Compound & Symmetry & System & Theory & Remark & Result & lab value \\
\hline
zirconia & P4$_2$/nmc & interstitial Co & HSE & further charges may be stable & transition level above valence band (+3/+2) 2.20 eV; transition level below conduction band (+3/+2) 3.53 eV; transition level above valence band (+2/+1) 3.29 eV; transition level below conduction band (+2/+1) 2.44 eV; transition level above valence band (+1/0) 5.31 eV & - \\
copper bismuth selenide Cu$_3$BiSe$_4$ & P$\bar{4}$3m & - & GGA-PBEsol & - & density of states within about 0.2 eV of the Fermi level 0.594 states/eV per atom & - \\
Rh$_2$Lu Laves phase & - & - & HSE & - & energy of formation -0.8 eV/atom & - \\
zinc-blende GaN & F-43m & +1.6% uniaxial strain along [110], other dimensions held & r²SCAN & - & mean electron mass 0.16 m_e & unstrained GaN (zincblende, F-43m): electron mass 0.15 m_e (band edge) \\
intermetallic LaPt$_2$In$_5$ & Immm & - & r²SCAN & - & nearest neighbours (Pt–In) 2.68 Å; nearest neighbours (La–Pt) 3.31 Å & - \\
K$_6$Cl$_5$F & C2/m & - & HSE & - & calculated least direct gap 6.56 eV; calculated band gap with spin-orbit coupling 6.53 eV & - \\
intermetallic FeNiPtCu & Pmmm & - & r²SCAN & - & bulk modulus 205 GPa & - \\
intermetallic IrCoZn$_2$ & P4/mmm & - & r2SCAN+SOC & - & calculated band gap 0.0 eV & - \\
Ag$_2$BaGeSe$_4$ & I222 & - & r2SCAN+rVV10 and r2SCAN & - & electron Frohlich coupling 1.13; electron polaron binding 19 meV; electron polaron mass 0.52 m_e; hole Frohlich coupling 1.05; hole polaron binding 18 meV; hole polaron mass 0.44 m_e & - \\
intermetallic Ta$_4$MoFe & Cmmm & (131) face & r²SCAN & - & surface energy 2.8 J/m2 & - \\
chromium palladium platinum nitride Cr$_6$PdPtN$_2$ & Fm$\bar{3}$m & sheared by +6.75% between the [001] and [110] axes & AM05 & - & net moment 0.0 μB/atom & - \\
I4/mcm Ta2Ni(110) on P-62m CaAgP(10-10) & - & - & r2SCAN+rVV10 & - & shortest distance across 2.58 Å; interface dipole 0.67 eV & - \\
potassium lanthanum chromium oxide KLaCr$_2$O$_8$ & P2$_1$/c & - & r²SCAN & - & calculated least direct gap 2.92 eV & - \\
Sc$_4$SbP$_2$ & Cmcm & - & r²SCAN & - & resistivity times mean free path along worst axis 72.0 ×10⁻¹⁶ Ω m² & - \\
erbium nickel silicide ErNiSi$_2$ & Cmcm & - & r²SCAN & - & energy of formation -0.9 eV/atom & - \\
C$_{14}$H$_{16}$CuN$_8$O$_{10}$ & P$\bar{1}$ & - & r2SCAN+rVV10 & - & field gradient Vzz (Cu) -14.6 ×10²¹ V/m²; field gradient's asymmetry (Cu) 0.13; quadrupole coupling size (Cu) 77.6 MHz; highest NQR line (Cu) 38.9 MHz & - \\
copper beryllium boride CuBe$_2$B & Pnma & - & r²SCAN & - & shear modulus 123 GPa; Young's modulus 297 GPa & - \\
indium gallium tungsten oxide InGaWO$_6$ & P$\bar{3}$1c & -1.5% [0001] uniaxial strain & HSE06+BSE & - & binding energy of the lowest direct exciton 0.618 eV; energy of the lowest bright exciton 3.728 eV; refractive index at 589 nm with excitons 2.389 & - \\
TaW2Se4S2 & R3m & - & r2SCAN+rVV10 & - & elastic constant (C11) 205 GPa; elastic constant (C12) 51.8 GPa; elastic constant (C13) 10.6 GPa; elastic constant (C33) 51.6 GPa; elastic constant (C44) 14.2 GPa; elastic constant (C14) 1.1 GPa & - \\
antimony telluride & C2/m & - & r2SCAN+rVV10 & - & bulk modulus 26 GPa & Sb2Te3 (alpha, rhombohedral, R-3m): bulk modulus 36.1 GPa (powder, equation of state from earlier experiments) \\
CaNiP2 & I-4m2, No. 119 & - & r²SCAN & - & unscreened plasma energy of free electrons 5.01 eV; least unscreened plasma energy over polarisations 4.50 eV; lowest plasmon 4.28 eV; width of clear window above plasmon 0.00 eV; plasmonic quality −ε1/ε2 at 633 nm 0.26; sunlight absorbed by an opaque piece 48 % & - \\
CsZnInI4 & P21/m & - & r2SCAN+rVV10 & - & energy above hull 9 meV/atom; cohesive energy 2.52 eV/atom; density 4.75 g/cm³; formation energy with spin-orbit coupling -0.949 eV/atom & - \\
thallium strontium calcium chloride Tl$_2$SrCaCl$_6$ & R3 & - & r2SCAN + spin-orbit coupling & - & r2SCAN gap with the coupling 4.48 eV & - \\
La2RhIrGe2 & Pmc21 & - & r²SCAN & metallic, and in good metals electrons carry most of the heat & bulk over shear modulus 3.11; longitudinal sound speed 4.00 km/s; transverse sound speed 1.90 km/s; mean sound speed 2.13 km/s; Debye temperature 231 K; minimum lattice thermal conductivity 0.57 W/(m K) & - \\
yttrium rhodium phosphide Y$_4$Rh$_7$P$_6$ & Im$\bar{3}$m & - & r²SCAN & - & energy of formation -1.2 eV/atom & - \\
intermetallic HfPtNiZn & F$\bar{4}$3m & - & LDA & - & lowest optical phonon at the zone centre (negative if imaginary) 113.0 cm⁻¹ & - \\
BaIn2Sn2 & I4/mmm & - & r²SCAN & - & width of hyperbolic range 0.00 eV; mean interband ε2 from 800 to 2500 nm 41 & - \\
strontium titanium tin oxide Sr$_2$Ti$_2$SnO$_8$ & C2/m & - & SevenNet-0 (machine-learned potential) & - & volume 14 Å³/atom & - \\
intermetallic Zr$_3$Pd$_4$Bi$_4$ & I$\bar{4}$2m & hole-type charge carriers & r2SCAN + spin-orbit coupling & The undoped crystal's own electrons and holes change the coefficient by 10 μV/K or more up to 10¹⁹ per cm³ at 600 K and up to 10²⁰ at 900 K, and the second set's often at heavier doping and lower temperature too. Those values, of which some even have their sign reversed, hang on the gap, and on giving electrons and holes the same relaxation time. HSE06 gives these bands a gap of 0.54 eV & highest power factor over relaxation time (300 K) 12 ×10¹⁰ W/(m K² s); highest power factor over relaxation time (600 K) 29 ×10¹⁰ W/(m K² s); highest power factor over relaxation time (900 K) 38 ×10¹⁰ W/(m K² s) & - \\
intermetallic NbFeNiGa & I$\bar{4}$m2 & - & r²SCAN & - & density of states within about 0.2 eV of the Fermi level 0.403 states/eV per atom; mean Fermi velocity 2.028 10⁵ m/s & - \\
Sc$_2$AsO & R$\bar{3}$m & - & AM05 & - & energy of formation -2.0 eV/atom & - \\
intermetallic Au$_3$Ga & Immm & - & r²SCAN & doubtful: it includes the strain energy of another functional's geometry & energy of formation -0.1 eV/atom & - \\